r²SCAN predicts that Bi8O8Te3S in P4/mmm has a volume of 19.8 A^3/atom.
r2SCAN+rVV10 predicts that monoclinic DyTb2Cs3S6 in C2/m has a volume of 28.7 A^3/atom.
GGA-PBEsol predicts that cubic BaCsH3 in Pm-3m has a volume of 26.9 A^3/atom.
PET-OMAD-S (machine-learned potential) gives hexagonal LuCaS2 in P6_3/mmc a volume of 20.4 A^3/atom.
r²SCAN predicts that rhombohedral BaCd2P2O8 in R-3 has a volume of 13.2 A^3/atom.
r²SCAN gives triclinic Zn2NaRb7O6 in P-1 a volume of 21.1 A^3/atom.
r²SCAN predicts that orthorhombic RhTi3N in Cmcm has a volume of 13.4 A^3/atom.
r²SCAN predicts that Cu3GaO3 in C2/m has a volume of 10.9 A^3/atom.
r²SCAN gives La5Ga3F in P4/ncc (no spin) a volume of 27.5 A^3/atom.
Experiment gives unstrained Sn2S3 (Pnma) a volume of 23.34 Å³/atom (diffraction). r²SCAN predicts that ottemannite (Sn2S3) in Pnma (+1% uniaxial strain along [010]) has a volume of 24.9 A^3/atom.
In experiments on MoBi2O6 (Pca21), the volume is 13.64 Å³/atom (diffraction). r2SCANh predicts that γ'-MoBi2O6 has a volume of 15.2 A^3/atom.
r²SCAN gives triclinic NbTiMnSe4 in P1 a volume of 20.6 A^3/atom.